As measured, ZnGeN2 (Pna21) has a highest zone-centre phonon of 785.9 cm⁻¹ (single crystal, polarized micro-Raman). When zinc germanium dinitride (R$\bar{3}$m) is calculated with GGA-PBEsol (remark: without LO-TO splitting), the maximum zone-center phonon frequency (no LO-TO splitting) is 629 cm^-1.

We ran GGA-PBEsol on InBNP (P3m1) (remark: without LO-TO splitting) and found that its maximum zone-center phonon frequency (no LO-TO splitting) is 925 cm^-1.

When trifluoroarsine (Pna2$_1$) is calculated with r²SCAN (remark: without LO-TO splitting), the maximum zone-center phonon frequency (no LO-TO splitting) is 699 cm^-1.

When Zr$_2$Fe (I4/mcm) is calculated with GGA-PBEsol (remark: without LO-TO splitting), the maximum zone-center phonon frequency (no LO-TO splitting) is 254 cm^-1.